DFT results

Within PBEsol+DMFT at 600 K with a fixed double counting, paramagnetic, NaCu3Co4O12 (Im-3) (double counting: fixed, kelvin: 600) is found to have a paramagnet's gap by DMFT of 0.0 eV, a mass enhancement by DMFT of 1.7, an electronic heat capacity coefficient γ by DMFT, per formula unit of 99.8 mJ/(mol K²), a paramagnet's largest lasting local moment along one axis by DMFT of 0.5 μB and a largest instantaneous local moment along one axis by DMFT of 1.41 μB.

Within PBEsol+DMFT at 600 K with a fixed double counting, paramagnetic, VO (Pmmn) (double counting: fixed, kelvin: 600) is found to have a paramagnet's gap by DMFT of 2.2 eV, a paramagnet's largest lasting local moment along one axis by DMFT of 2.8 μB and a largest instantaneous local moment along one axis by DMFT of 2.94 μB.

CoPd2Se2 (Ibam) was studied in PBEsol+DMFT at 600 K with a fixed double counting, paramagnetic, where its paramagnet's gap by DMFT equals 0.0 eV, its mass enhancement by DMFT equals 1.3, its electronic heat capacity coefficient γ by DMFT, per formula unit equals 10.9 mJ/(mol K²), its largest instantaneous local moment along one axis by DMFT equals 1.49 μB and its paramagnet's largest lasting local moment along one axis by DMFT equals 0.3 μB.

Within PBEsol+DMFT at 600 K with a fixed double counting, paramagnetic, KFe4Sb12 skutterudite (double counting: fixed, kelvin: 600) is found to have a paramagnet's gap by DMFT of 0.0 eV, a mass enhancement by DMFT of 1.8, an electronic heat capacity coefficient γ by DMFT, per formula unit of 160.2 mJ/(mol K²), a lasting local moment by DMFT of 0.9 μB and an instantaneous local moment by DMFT of 1.83 μB.

NaCo3Ru4O12 (Im-3) (double counting: fixed, kelvin: 600) was studied in PBEsol+DMFT at 600 K with a fixed double counting, paramagnetic, where its paramagnet's gap by DMFT equals 0.0 eV, its paramagnet's largest lasting local moment along one axis by DMFT equals 2.3 μB and its largest instantaneous local moment along one axis by DMFT equals 2.43 μB.

Experiment gives CrCl3 (R-3) an optical gap of 1.76 eV (single crystal, low-temperature absorbance). rhombohedral CrCl3 (u: 6.4, double counting: following, kelvin: 600) was studied in PBEsol+DMFT at 600 K with U = 6.4 eV, paramagnetic, where its paramagnet's gap by DMFT equals 2.0 eV, its paramagnet's largest lasting local moment along one axis by DMFT equals 3.1 μB and its largest instantaneous local moment along one axis by DMFT equals 3.22 μB.

Fe4B (P21/c) (double counting: fixed, kelvin: 600) was studied in PBEsol+DMFT at 600 K with a fixed double counting, paramagnetic, where its paramagnet's gap by DMFT equals 0.0 eV, its mass enhancement by DMFT equals 3.0, its electronic heat capacity coefficient γ by DMFT, per formula unit equals 67.0 mJ/(mol K²), its lasting local moment by DMFT equals 1.6 μB and its instantaneous local moment by DMFT equals 2.27 μB.

Within PBEsol+DMFT at 600 K with a fixed double counting, paramagnetic, Ti4FeSi3 (I4/mcm) (double counting: fixed, kelvin: 600) is found to have a paramagnet's gap by DMFT of 0.0 eV, a mass enhancement by DMFT of 2.2, an electronic heat capacity coefficient γ by DMFT, per formula unit of 70.3 mJ/(mol K²), a paramagnet's largest lasting local moment along one axis by DMFT of 1.1 μB and a largest instantaneous local moment along one axis by DMFT of 2.03 μB.

Within PBEsol+DMFT at 600 K with a fixed double counting, paramagnetic, KCrCoP2 (I-4m2) (double counting: fixed, kelvin: 600) is found to have a paramagnet's gap by DMFT of 0.0 eV, a mass enhancement by DMFT of 2.3, an electronic heat capacity coefficient γ by DMFT, per formula unit of 40.4 mJ/(mol K²), a paramagnet's largest lasting local moment along one axis by DMFT of 1.4 μB and a largest instantaneous local moment along one axis by DMFT of 2.35 μB.

Measurements on MnV2O6 (C2/m) find a band gap of 1.31 eV (powder, diffuse reflectance). brannerite-type MnV2O6 (C2/m) (double counting: following, kelvin: 600) was studied in PBEsol+DMFT at 600 K, paramagnetic, where its paramagnet's gap by DMFT equals 1.9 eV, its paramagnet's largest lasting local moment along one axis by DMFT equals 4.7 μB and its largest instantaneous local moment along one axis by DMFT equals 4.76 μB.

In the lab, Cr2O3 (R-3c) shows a band gap of 3.3 eV (crystalline). Within PBEsol+DMFT at 600 K with J = 1 eV, paramagnetic, Cr2O3 (R-3c) (j: 1.0, double counting: following, kelvin: 600) is found to have a paramagnet's gap by DMFT of 2.5 eV, a paramagnet's largest lasting local moment along one axis by DMFT of 3.0 μB and a largest instantaneous local moment along one axis by DMFT of 3.13 μB.

Ni2CoSe2 (C2) (double counting: fixed, kelvin: 600) was studied in PBEsol+DMFT at 600 K with a fixed double counting, paramagnetic, where its paramagnet's gap by DMFT equals 0.0 eV, its mass enhancement by DMFT equals 2.0, its electronic heat capacity coefficient γ by DMFT, per formula unit equals 22.9 mJ/(mol K²), its paramagnet's largest lasting local moment along one axis by DMFT equals 0.8 μB and its largest instantaneous local moment along one axis by DMFT equals 1.59 μB.